{"compound": "Rb4LiAg3F12", "space_group": "Im-3m, cubic", "method": "r2SCAN shifted to the HSE06 gap", "maximum theoretical PV efficiency for a 0.5-micrometer-thick absorber (direct absorption only) [%]": 27.8}
{"compound": "cubic antiperovskite Ca3GeO", "experiment": "volume = 21.14 Å³/atom (diffraction)", "method": "DFT-PBEsol", "average volume per atom [Å³/atom]": 20.4}
{"compound": "Sr3BiO6", "space_group": "R-3, rhombohedral", "method": "DFT-HSE06", "bulk modulus B0 [GPa]": 81}
{"compound": "BaZrWO6", "space_group": "P-31c", "system": "at 600 K", "method": "DFT-r2SCAN", "size of cubic forces relative to harmonic forces in per cent for classical thermal motion": 21, "four-phonon share of heat-carrying phonon scattering in per cent": 17, "coherence contribution to lattice thermal conductivity in percent": 35}
{"compound": "Rb2NpCl8", "space_group": "C2/m, monoclinic", "method": "r2SCAN+U", "energy above the ground-state hull [meV per atom]": 30, "ρ [g/cm^3]": 2.44}
{"compound": "CaGe4O9", "space_group": "C2", "system": "Li on Ca's site", "method": "DD-RSH-CAM", "acceptor ionization energy (0/-) [eV]": 2.56, "E_CBM - E(0/-) [eV]": 4.58}
{"compound": "P63/mmc dihafnium sulfide (0001) covered by P-3m1 tantalum hemicarbide (01-11)", "method": "r2SCAN+rVV10", "work of separation (WoS) [J m⁻²]": 4.25, "minimum interfacial distance [Å]": 2.34, "contact potential [eV]": 0.05}
{"compound": "normal spinel Mg2SnO4", "space_group": "Fd-3m", "method": "TASK", "computed bandgap energy [eV]": 3.65}
{"compound": "TlBaTaS4", "space_group": "Pnma, orthorhombic", "method": "r2SCAN+rVV10", "Tl-site Vzz [×10²¹ V/m²]": -3.81, "asymmetry parameter η of the Tl EFG tensor": 0.34, "Ba-site Vzz [×10²¹ V/m²]": 7.39, "asymmetry parameter η of the Ba EFG tensor": 1, "magnitude of the Ba quadrupole coupling constant [MHz]": 42.2, "highest zero-field quadrupole resonance frequency of the Ba nuclei [MHz]": 24.3}
{"compound": "L12 ScAl3", "space_group": "Pm-3m", "experiment": "bulk modulus = 99 GPa (L1_2, 298 K)", "method": "DFT-HSE06", "bulk modulus B0 [GPa]": 92}
{"compound": "La2O2Te", "space_group": "I4/mmm, tetragonal", "method": "DFT-r2SCAN", "formation energy per atom [eV/atom]": -3.30}
{"compound": "ZnIn2SnAs4", "space_group": "I-42m, tetragonal", "system": "neutral As vacancy, μ_As at the As-rich limit", "method": "r2SCAN+rVV10", "unrelaxed formation energy E_f [eV]": 2.71}
{"compound": "RbTiBr3", "space_group": "P-1, triclinic", "method": "r2SCAN+U+rVV10", "largest sphere-integrated spin magnetisation [μB]": 1.57}
{"compound": "Mg4Sb2O9", "space_group": "P-3c1", "system": "at 300 K", "method": "DFT-r2SCAN", "size of cubic forces relative to harmonic forces in per cent for classical thermal motion": 14, "four-phonon share of heat-carrying phonon scattering in per cent": 3, "coherence contribution to lattice thermal conductivity in percent": 4}
{"compound": "K2MnCl4Br2", "space_group": "I4/mmm, tetragonal", "system": "ε_[001] = +1.2%, uniaxial", "method": "DFT-HSE06", "maximum atom-resolved spin moment [μB]": 3.126}
{"compound": "Rb2Tl2S3", "space_group": "C2/m, monoclinic", "method": "DFT-HSE06", "computed direct band gap [eV]": 1.21, "computed energy gap including spin-orbit interaction [eV]": 0.95, "computed smallest direct gap including spin–orbit coupling (SOC) [eV]": 1.21}
{"compound": "Ga7Al3", "space_group": "P-1, triclinic", "system": "neutral Ga vacancy (site 1 of 4), 30 atoms/cell", "method": "r2SCAN+D4+SOC", "density of states N(E) averaged over approximately EF ± 0.4 eV [states/eV per atom]": 0.376}
{"compound": "Hf5TaN6", "space_group": "C2/m, monoclinic", "method": "DFT-r2SCAN", "average Bader charge of Hf [e]": 2.06, "average Bader charge of Ta [e]": 1.68, "average Bader charge of N [e]": -2.00}
{"compound": "delafossite LaCuO2", "space_group": "R-3m, rhombohedral", "method": "DFT-HSE06", "formation energy per atom [eV/atom]": -2.43}
{"compound": "K2ZnSi", "space_group": "Cmcm", "method": "DFT-r2SCAN", "first-order pressure coefficient of the electronic gap [meV/GPa]": -49.4, "computed slope of Eg versus the natural logarithm of volume [eV]": 0.94, "computed derivative of the smallest direct gap with respect to ln V [eV]": 1.17, "bulk modulus −V(∂P/∂V) [GPa]": 19.1}
{"compound": "ScCuGa5", "space_group": "P4/mmm, tetragonal", "method": "DFT-r2SCAN", "scandium 3d density of states at the Fermi energy per eV per scandium atom": 0.54, "copper 3d density of states at the Fermi energy per eV per copper atom": 0.14, "gallium 4s density of states at the Fermi energy per eV per gallium atom": 0.095, "gallium 4p density of states at the Fermi energy per eV per gallium atom": 0.23}
{"compound": "K2YbMgAs2", "space_group": "P-4m2", "method": "r2SCAN+rVV10", "average Bader charge of K [e]": 0.74, "average Bader charge of Yb [e]": 1.29, "average Bader charge of Mg [e]": 1.51, "average Bader charge of As [e]": -2.14}
{"compound": "Ga2Al3O8", "space_group": "C2/m, monoclinic", "method": "DFT-r2SCAN", "root mean square displacement (RMSD) of O along the crystallographic a axis at 298 K [Å]": 0.072, "rms displacement of O along the b axis at 298 K [Å]": 0.066, "root-mean-square displacement of oxygen along the c axis at 298 K [Å]": 0.067}
{"compound": "LaCo9Si4", "space_group": "I4/mcm, tetragonal", "method": "DFT-r2SCAN", "site-projected magnetic moment of La [μB]": -0.08, "site-projected magnetic moment of Si [μB]": -0.05}
{"compound": "Zn2SnSe4", "space_group": "I-42m", "system": "(001) surface, ending in half a plane of Sn over 2 Se", "method": "r2SCAN+rVV10", "direction-averaged surface stress (tensile positive) [N/m]": 1.0}
{"compound": "CsFeF4", "space_group": "Pmma", "method": "r2SCAN+U", "⟨V_Bader⟩(Cs) [Å3]": 33.0, "⟨V_Bader⟩(Fe) [Å3]": 7.2, "⟨V_Bader⟩(F) [Å3]": 14.9}
{"compound": "ZnTi(BO3)2", "space_group": "P21/c, monoclinic", "system": "B vacancy", "method": "r2SCAN with HSE06 band edges", "zero-phonon line for hole capture in charge state -2 [eV]": 2.35, "crossing-point barrier for nonradiative multiphonon hole capture by the center in charge state -2 [eV]": 0.02}
{"compound": "C16H15NO", "space_group": "P1, triclinic", "method": "r2SCAN+rVV10 shifted to the HSE06 gap", "photon energy hν at the 1 per micron onset of direct absorption [eV]": 4.70, "computed absorption threshold measured from the band-gap energy [eV]": 0.05, "photon energy hν at the 10 per micron onset of direct absorption [eV]": 5.01, "direct contribution to the absorption coefficient at 589 nm [per μm]": 0.00, "maximum theoretical PV efficiency for a 0.5-micrometer-thick absorber (direct absorption only) [%]": 0.0}
{"compound": "BaPtSn3", "space_group": "I4mm, tetragonal", "method": "DFT-r2SCAN", "phonon energy ħω below which 50% of the resistivity ρ(77 K) arises [meV]": 9.6}
{"compound": "Cc Cu2SiSe3 (010) covered by F-43m cadmium selenide (110)", "method": "r2SCAN+rVV10", "work of separation (WoS) [J m⁻²]": 0.36, "minimum interfacial distance [Å]": 2.38, "interface dipole potential step ΔV [eV]": -0.36}
{"compound": "Sc3RuIn3Ge2", "space_group": "P-62m, hexagonal", "method": "DFT-r2SCAN", "scandium 3d density of states at the Fermi energy per eV per scandium atom": 0.58, "ruthenium 4d density of states at the Fermi energy per eV per ruthenium atom": 0.25, "indium 5s density of states at the Fermi energy per eV per indium atom": 0.016, "indium 5p density of states at the Fermi energy per eV per indium atom": 0.13, "germanium 4s density of states at the Fermi energy per eV per germanium atom": 0.005, "germanium 4p density of states at the Fermi energy per eV per germanium atom": 0.064}
{"compound": "RbYS2", "space_group": "R-3m", "system": "interstitial Rb, in the growth that favours it most", "method": "r2SCAN+rVV10 with HSE06 band edges", "E_f(q = +1, EF = E_VBM) [eV]": -0.07, "E_f(q = 0, EF = E_VBM) [eV]": 3.12}